DFT results

Sr₄Zr₃(CN₂)₁₀ (space group Pc) by r²SCAN → calculated band gap 2.64 eV
Hg₂S (space group P3₁21) by HSE06+D3 → calculated band gap 0.99 eV
In₂AlN₃ (space group P3̄m1) by GW (G₀W₀@PBEsol) → calculated band gap 1.92 eV
Cs₂ZrO₃ (cesium metazirconate) (space group Cmcm) by HSE06 → calculated band gap 5.42 eV
wurtzite magnesium monoxide, +0.8% uniaxial strain along [11-20] by GW (G₀W₀@PBE) → calculated band gap 5.58 eV; vs measured: unstrained MgO (rock salt, Fm-3m): band gap 7.83 eV
LiAu₅ (space group F4̄3m) by r²SCAN → calculated band gap 0.00 eV
Sr₆PbSnO₂ (space group P4/mmm) by GGA-PBE → calculated band gap 0.00 eV
SmO(OH) (space group P2₁) by r²SCAN (remark: 4f levels left out) → calculated band gap 4.49 eV
B2NP (space group Pmc21) by GGA-PBEsol → calculated band gap 0.71 eV
CdSO3 (space group P21/c) by HSE06 → calculated band gap 4.93 eV
Sr₂CrWO₆ (space group Fm3̄m) by r²SCAN → calculated band gap 0.00 eV
α-strontium monouranate by r2SCAN+rVV10 → calculated band gap 2.33 eV
CaPbS₂ (space group P4/mmm) by HSE06@PBE → calculated band gap 0.84 eV
vacancy-ordered double perovskite caesium hexachlorogermanate (space group Fm3̄m) by HSE06@PBE → calculated band gap 3.45 eV
CsTiBr₃ (space group Cmcm) by r²SCAN → calculated band gap 0.89 eV
Si₃CGe₂ (space group Imm2), +4.5% biaxial strain in the (001) plane by rSCAN → calculated band gap 0.00 eV